With r²SCAN+D3(BJ)+SOC, we obtain for monoclinic O3 Se1 (P2$_1$/c, no. 14) a V/N of 14 A^3/atom. In experiments on O3 Se1 (P-421c), the volume is 15.32 Å³/atom (diffraction).
Calculations on orthorhombic Cs4 Hg2 Pb1 Sn1 (Amm2, no. 38) with DFT (r2SCAN) yield a V/N of 47 A^3/atom.
Calculations on trigonal Cu2 Gd1 O4 Tm1 (P$\bar{3}$m1, no. 164) with DFT (r2SCAN) yield a V/N of 15 A^3/atom.
With r²SCAN+rVV10, we obtain for monoclinic Ag3 Ba3 Ca1 Pd3 Sr2 (C2, no. 5) (-1% biaxial strain in the (100) plane) a V/N of 29 A^3/atom.